Calculated properties

* Y<sub>2</sub>MgAu<sub>4</sub>Al<sub>3</sub> (P-4m2, no. 115): r²SCAN energy above hull (E<sub>hull</sub>) 44 meV atom⁻¹, cohesive energy (E<sub>coh</sub>) 4.18 eV/atom, electronic DOS g(E<sub>F</sub>) 0.49 per eV per atom, bare electronic specific heat coefficient γ 11.5 mJ/(mol K²), density 8.90 g/cm^3, heat of formation with spin-orbit effects included -0.769 eV/atom
* LaYNb (P4/nmm): r²SCAN energy above hull (E<sub>hull</sub>) 121 meV atom⁻¹, cohesive energy (E<sub>coh</sub>) 4.71 eV/atom, electronic DOS g(E<sub>F</sub>) 1.09 per eV per atom, bare electronic specific heat coefficient γ 7.68 mJ/(mol K²), density 6.11 g/cm^3
* Zr<sub>4</sub>Cu<sub>3</sub> (I4/mmm, no. 139): r²SCAN energy above hull (E<sub>hull</sub>) 30 meV atom⁻¹, cohesive energy (E<sub>coh</sub>) 5.04 eV/atom, electronic DOS g(E<sub>F</sub>) 0.65 per eV per atom, bare electronic specific heat coefficient γ 10.78 mJ/(mol K²), density 7.25 g/cm^3
* Sn<sub>3</sub>TeSe<sub>6</sub> (P2<sub>1</sub>/m, no. 11): r2SCAN+rVV10 energy above hull (E<sub>hull</sub>) 105 meV atom⁻¹, cohesive energy (E<sub>coh</sub>) 3.21 eV/atom, electronic DOS g(E<sub>F</sub>) 0.006 per eV per atom, bare electronic specific heat coefficient γ 0.14 mJ/(mol K²), density 5.69 g/cm^3, heat of formation with spin-orbit effects included -0.286 eV/atom
* MgRu2Sn (P4/mmm): r²SCAN energy above hull (E<sub>hull</sub>) 80 meV atom⁻¹, cohesive energy (E<sub>coh</sub>) 4.47 eV/atom, electronic DOS g(E<sub>F</sub>) 0.91 per eV per atom, bare electronic specific heat coefficient γ 8.60 mJ/(mol K²), density 9.19 g/cm^3, heat of formation with spin-orbit effects included -0.080 eV/atom
* Sc<sub>3</sub>RhGa<sub>3</sub>Sn<sub>2</sub> (P-62m, no. 189): r²SCAN energy above hull (E<sub>hull</sub>) 44 meV atom⁻¹, cohesive energy (E<sub>coh</sub>) 4.31 eV/atom, electronic DOS g(E<sub>F</sub>) 0.28 per eV per atom, bare electronic specific heat coefficient γ 5.94 mJ/(mol K²), density 6.50 g/cm^3, heat of formation with spin-orbit effects included -0.690 eV/atom
* SrRh<sub>2</sub>SnP (P4/nmm, no. 129): r²SCAN energy above hull (E<sub>hull</sub>) 65 meV atom⁻¹, cohesive energy (E<sub>coh</sub>) 4.69 eV/atom, electronic DOS g(E<sub>F</sub>) 0.61 per eV per atom, bare electronic specific heat coefficient γ 7.25 mJ/(mol K²), density 7.73 g/cm^3, heat of formation with spin-orbit effects included -0.828 eV/atom
* Y<sub>2</sub>Sc<sub>4</sub>Al<sub>3</sub>N<sub>3</sub> (C2/c, no. 15): r²SCAN energy above hull (E<sub>hull</sub>) 68 meV atom⁻¹, cohesive energy (E<sub>coh</sub>) 5.41 eV/atom, electronic DOS g(E<sub>F</sub>) 0.21 per eV per atom, bare electronic specific heat coefficient γ 5.8 mJ/(mol K²), density 3.96 g/cm^3
* ordered Zr<sub>0.8</sub>Ti<sub>0.2</sub>Zn (P4/mmm, no. 123): r²SCAN energy above hull (E<sub>hull</sub>) 11 meV atom⁻¹, cohesive energy (E<sub>coh</sub>) 3.78 eV/atom, electronic DOS g(E<sub>F</sub>) 0.19 per eV per atom, bare electronic specific heat coefficient γ 0.90 mJ/(mol K²), density 6.93 g/cm^3
* CuAu<sub>2</sub>Zn (I-4m2, no. 119): r²SCAN energy above hull (E<sub>hull</sub>) 16 meV atom⁻¹, cohesive energy (E<sub>coh</sub>) 3.19 eV/atom, electronic DOS g(E<sub>F</sub>) 0.28 per eV per atom, bare electronic specific heat coefficient γ 2.64 mJ/(mol K²), density 14.34 g/cm^3, heat of formation with spin-orbit effects included -0.149 eV/atom
* Mg5GaSn (P4/mmm): r²SCAN energy above hull (E<sub>hull</sub>) 47 meV atom⁻¹, cohesive energy (E<sub>coh</sub>) 2.23 eV/atom, electronic DOS g(E<sub>F</sub>) 0.26 per eV per atom, bare electronic specific heat coefficient γ 4.27 mJ/(mol K²), density 3.34 g/cm^3, heat of formation with spin-orbit effects included -0.136 eV/atom
* LaNiC2 (Amm2): r²SCAN energy above hull (E<sub>hull</sub>) 0.0 meV atom⁻¹, cohesive energy (E<sub>coh</sub>) 6.30 eV/atom, electronic DOS g(E<sub>F</sub>) 0.51 per eV per atom, bare electronic specific heat coefficient γ 4.76 mJ/(mol K²), density 6.61 g/cm^3 [expt.: Sommerfeld coefficient = 7.72 mJ/(mol K²) (from 3.5 to 20 K, from the heat capacity, on a polycrystal)]
* Ca<sub>2</sub>Ni<sub>3</sub>RhGa<sub>4</sub> (P-4m2, no. 115): r²SCAN energy above hull (E<sub>hull</sub>) 30 meV atom⁻¹, cohesive energy (E<sub>coh</sub>) 4.03 eV/atom, electronic DOS g(E<sub>F</sub>) 0.44 per eV per atom, bare electronic specific heat coefficient γ 10.4 mJ/(mol K²), density 6.33 g/cm^3
* Se (Pbam, no. 55): r2SCAN+rVV10 energy above hull (E<sub>hull</sub>) 158 meV atom⁻¹, cohesive energy (E<sub>coh</sub>) 2.54 eV/atom, electronic DOS g(E<sub>F</sub>) 0.45 per eV per atom, bare electronic specific heat coefficient γ 1.07 mJ/(mol K²), density 5.25 g/cm^3 [expt.: Se (P3121): cohesive energy = 56.7 kcal/mol; Se (grey, P3121): density = 4.8 g/cm³ (298 K)]
* La<sub>6</sub>RuSn<sub>2</sub> (P-62m, no. 189): r²SCAN energy above hull (E<sub>hull</sub>) 58 meV atom⁻¹, cohesive energy (E<sub>coh</sub>) 4.62 eV/atom, electronic DOS g(E<sub>F</sub>) 1.11 per eV per atom, bare electronic specific heat coefficient γ 23.49 mJ/(mol K²), density 6.89 g/cm^3, heat of formation with spin-orbit effects included -0.578 eV/atom
* Sr<sub>3</sub>Zn<sub>2</sub>Bi<sub>4</sub> (C2/m, no. 12): r2SCAN+rVV10 energy above hull (E<sub>hull</sub>) 94 meV atom⁻¹, cohesive energy (E<sub>coh</sub>) 2.79 eV/atom, electronic DOS g(E<sub>F</sub>) 0.45 per eV per atom, bare electronic specific heat coefficient γ 9.45 mJ/(mol K²), density 7.24 g/cm^3, heat of formation with spin-orbit effects included -0.631 eV/atom
* Cu<sub>5</sub>InSi (P4/mmm, no. 123): r²SCAN energy above hull (E<sub>hull</sub>) 95 meV atom⁻¹, cohesive energy (E<sub>coh</sub>) 3.77 eV/atom, electronic DOS g(E<sub>F</sub>) 0.30 per eV per atom, bare electronic specific heat coefficient γ 5.04 mJ/(mol K²), density 7.94 g/cm^3
* Zr3Co2In7 (Cmmm): r²SCAN energy above hull (E<sub>hull</sub>) 122 meV atom⁻¹, cohesive energy (E<sub>coh</sub>) 3.81 eV/atom, electronic DOS g(E<sub>F</sub>) 0.48 per eV per atom, bare electronic specific heat coefficient γ 13.4 mJ/(mol K²), density 7.92 g/cm^3
* La<sub>2</sub>Pd<sub>2</sub>Pt<sub>4</sub>P (I4/mmm, no. 139): r²SCAN energy above hull (E<sub>hull</sub>) 90 meV atom⁻¹, cohesive energy (E<sub>coh</sub>) 5.65 eV/atom, electronic DOS g(E<sub>F</sub>) 0.39 per eV per atom, bare electronic specific heat coefficient γ 8.19 mJ/(mol K²), density 12.74 g/cm^3, heat of formation with spin-orbit effects included -0.923 eV/atom
* Y3CoAl3Sn2 (P-62m): r²SCAN energy above hull (E<sub>hull</sub>) 57 meV atom⁻¹, cohesive energy (E<sub>coh</sub>) 4.46 eV/atom, electronic DOS g(E<sub>F</sub>) 0.32 per eV per atom, bare electronic specific heat coefficient γ 6.84 mJ/(mol K²), density 5.55 g/cm^3, heat of formation with spin-orbit effects included -0.645 eV/atom
* La<sub>3</sub>Pd<sub>4</sub>Ga<sub>4</sub> (Immm, no. 71): r²SCAN energy above hull (E<sub>hull</sub>) 0.0 meV atom⁻¹, cohesive energy (E<sub>coh</sub>) 4.48 eV/atom, electronic DOS g(E<sub>F</sub>) 0.49 per eV per atom, bare electronic specific heat coefficient γ 12.8 mJ/(mol K²), density 8.24 g/cm^3
* Sc<sub>2</sub>MgPd<sub>2</sub> (Immm, no. 71): r²SCAN energy above hull (E<sub>hull</sub>) 41 meV atom⁻¹, cohesive energy (E<sub>coh</sub>) 4.29 eV/atom, electronic DOS g(E<sub>F</sub>) 0.74 per eV per atom, bare electronic specific heat coefficient γ 8.75 mJ/(mol K²), density 5.71 g/cm^3
* ordered Ca<sub>2</sub>Mg<sub>0.5</sub>Zn<sub>2.5</sub> (P4/mmm, no. 123): r²SCAN energy above hull (E<sub>hull</sub>) 71 meV atom⁻¹, cohesive energy (E<sub>coh</sub>) 1.93 eV/atom, electronic DOS g(E<sub>F</sub>) 0.57 per eV per atom, bare electronic specific heat coefficient γ 6.70 mJ/(mol K²), density 3.70 g/cm^3
* K2Cd2PuTe4 (C2/m): r2SCAN+rVV10 energy above hull (E<sub>hull</sub>) 67 meV atom⁻¹, cohesive energy (E<sub>coh</sub>) 3.01 eV/atom, electronic DOS g(E<sub>F</sub>) 0.29 per eV per atom, bare electronic specific heat coefficient γ 6.21 mJ/(mol K²), density 5.69 g/cm^3, heat of formation with spin-orbit effects included -0.951 eV/atom
* Mn3Sn (Pmmn): r²SCAN energy above hull (E<sub>hull</sub>) 12 meV atom⁻¹, cohesive energy (E<sub>coh</sub>) 3.28 eV/atom, electronic DOS g(E<sub>F</sub>) 0.70 per eV per atom, bare electronic specific heat coefficient γ 6.64 mJ/(mol K²), density 7.25 g/cm^3, heat of formation with spin-orbit effects included -0.043 eV/atom [expt.: Mn3Sn (P63/mmc): Sommerfeld coefficient = 32.48 mJ/(mol K²) (single crystal, fit over 2-15 K, low-temperature specific heat)]
* TaNiB (Cmcm, no. 63): r²SCAN energy above hull (E<sub>hull</sub>) 31 meV atom⁻¹, cohesive energy (E<sub>coh</sub>) 6.91 eV/atom, electronic DOS g(E<sub>F</sub>) 0.33 per eV per atom, bare electronic specific heat coefficient γ 2.37 mJ/(mol K²), density 12.63 g/cm^3, heat of formation with spin-orbit effects included -0.641 eV/atom
* Ru2GeP (P21/c): r²SCAN energy above hull (E<sub>hull</sub>) 0.0 meV atom⁻¹, cohesive energy (E<sub>coh</sub>) 5.44 eV/atom, electronic DOS g(E<sub>F</sub>) 0.28 per eV per atom, bare electronic specific heat coefficient γ 2.68 mJ/(mol K²), density 9.07 g/cm^3
* YScPtCu (Amm2): r²SCAN energy above hull (E<sub>hull</sub>) 55 meV atom⁻¹, cohesive energy (E<sub>coh</sub>) 5.21 eV/atom, electronic DOS g(E<sub>F</sub>) 0.64 per eV per atom, bare electronic specific heat coefficient γ 6.08 mJ/(mol K²), density 8.13 g/cm^3, heat of formation with spin-orbit effects included -0.775 eV/atom
* MgZrPdAg (F-43m, no. 216): r²SCAN energy above hull (E<sub>hull</sub>) 51 meV atom⁻¹, cohesive energy (E<sub>coh</sub>) 3.99 eV/atom, electronic DOS g(E<sub>F</sub>) 0.73 per eV per atom, bare electronic specific heat coefficient γ 6.88 mJ/(mol K²), density 7.56 g/cm^3
* BaRhPdSn<sub>2</sub> (P4/nmm, no. 129): r²SCAN energy above hull (E<sub>hull</sub>) 2 meV atom⁻¹, cohesive energy (E<sub>coh</sub>) 4.33 eV/atom, electronic DOS g(E<sub>F</sub>) 0.45 per eV per atom, bare electronic specific heat coefficient γ 5.25 mJ/(mol K²), density 8.12 g/cm^3, heat of formation with spin-orbit effects included -0.703 eV/atom
* Mn<sub>2</sub>AuC (R-3m, no. 166): r²SCAN energy above hull (E<sub>hull</sub>) 153 meV atom⁻¹, cohesive energy (E<sub>coh</sub>) 4.48 eV/atom, electronic DOS g(E<sub>F</sub>) 0.32 per eV per atom, bare electronic specific heat coefficient γ 3.04 mJ/(mol K²), density 10.79 g/cm^3, heat of formation with spin-orbit effects included -0.113 eV/atom
* La<sub>4</sub>P<sub>2</sub>TeSe (P2/m, no. 10): r2SCAN+rVV10 energy above hull (E<sub>hull</sub>) 13 meV atom⁻¹, cohesive energy (E<sub>coh</sub>) 5.66 eV/atom, electronic DOS g(E<sub>F</sub>) 0.41 per eV per atom, bare electronic specific heat coefficient γ 7.84 mJ/(mol K²), density 5.85 g/cm^3, heat of formation with spin-orbit effects included -2.006 eV/atom